{"formula": "BaZnF4", "sg": "Cmc21", "xc": "optB86b-vdW", "calculated direct band gap [eV]": 4.71}
{"formula": "HfSeS", "sg": "P2_1/m", "xc": "HSE06", "calculated direct band gap [eV]": 1.61, "calculated E_gap with SO coupling [eV]": 1.31, "calculated direct band gap with SOC [eV]": 1.49}
{"formula": "C16H12Cl2N2S3", "sg": "C2/c", "xc": "r²SCAN+rVV10", "calculated direct band gap [eV]": 3.03}
{"formula": "Sr5Nb3O13", "sg": "P6_3/m", "xc": "HSE06", "calculated direct band gap [eV]": 3.59}
{"formula": "SbOBr", "sg": "C2/m", "xc": "HSE06", "calculated direct band gap [eV]": 2.87, "calculated E_gap with SO coupling [eV]": 2.48, "calculated direct band gap with SOC [eV]": 2.81}
{"formula": "CaU2O7", "sg": "R-3m", "xc": "HSE06", "calculated direct band gap [eV]": 3.62, "calculated E_gap with SO coupling [eV]": 3.10, "calculated direct band gap with SOC [eV]": 3.41}
{"formula": "Ag2CdTiS4", "sg": "Pmn21", "xc": "HSE06", "calculated direct band gap [eV]": 2.43}
{"formula": "TbTmH2Br4", "sg": "P-6m2", "xc": "r²SCAN+rVV10", "remark": "4f levels left out", "calculated direct band gap [eV]": 4.16}
{"formula": "Mg2SeS", "sg": "Pna2_1", "xc": "HSE06", "calculated direct band gap [eV]": 4.00, "crystal density [g cm⁻³]": 2.71, "signed distance to the hull of all other phases (positive above) [meV/atom]": 10}
{"formula": "Pu2H2Br3Cl", "sg": "P3m1", "xc": "HSE06", "calculated direct band gap [eV]": 3.16}
{"formula": "Fr4CoO3", "sg": "P-1", "xc": "r²SCAN+U+rVV10", "calculated direct band gap [eV]": 1.23, "calculated E_gap with SO coupling [eV]": 1.23}
{"formula": "K3VCl6", "sg": "P21/c", "xc": "r²SCAN+U+rVV10", "calculated direct band gap [eV]": 1.64}
{"formula": "Li4ZnF7", "sg": "Cm", "xc": "HSE06", "calculated direct band gap [eV]": 0.23}
{"formula": "Ba4Co2S4I5", "sg": "I4/m", "xc": "HSE06", "calculated direct band gap [eV]": 1.98}
{"formula": "BaSrAuAs", "sg": "F-43m", "xc": "HSE06", "calculated direct band gap [eV]": 1.25, "calculated E_gap with SO coupling [eV]": 0.80, "calculated direct band gap with SOC [eV]": 1.19}
{"formula": "chalcopyrite MgGeP2", "expt.": "MgGeP2 (sphalerite, F-43m): band gap 2.0 eV", "xc": "HSE06", "calculated direct band gap [eV]": 2.07, "calculated E_gap with SO coupling [eV]": 2.07}
{"formula": "Ba2MgO2Cl2", "sg": "I4/mmm", "xc": "HSE06", "calculated direct band gap [eV]": 4.97, "calculated E_gap with SO coupling [eV]": 4.78}
{"formula": "CsPbCuS2", "sg": "P2/c", "xc": "r²SCAN+rVV10", "calculated direct band gap [eV]": 1.19, "calculated E_gap with SO coupling [eV]": 0.88}
{"formula": "InAlF4", "sg": "P4/mbm", "xc": "HSE06", "calculated direct band gap [eV]": 4.01}
{"formula": "Cs2MnSnTe4", "sg": "Fddd", "xc": "HSE06", "calculated direct band gap [eV]": 1.67, "calculated E_gap with SO coupling [eV]": 1.58}
{"formula": "Cu2MgSnS4", "sg": "I-42m", "expt.": "band gap 1.6 eV", "xc": "HSE06", "calculated direct band gap [eV]": 1.51}
{"formula": "CuNb3O8", "sg": "P2_1/c", "case": "structure relaxed at the r²SCAN level", "expt.": "smallest direct gap 1.45 eV (powder, optical absorption edge)", "xc": "r²SCAN0", "calculated direct band gap [eV]": 2.68}
{"formula": "Sr2OsH6", "sg": "Fm-3m", "xc": "HSE06", "calculated direct band gap [eV]": 3.73}
{"formula": "Rb2Dy2US6", "sg": "C2/m", "xc": "HSE06", "remark": "4f levels left out", "calculated direct band gap [eV]": 2.75}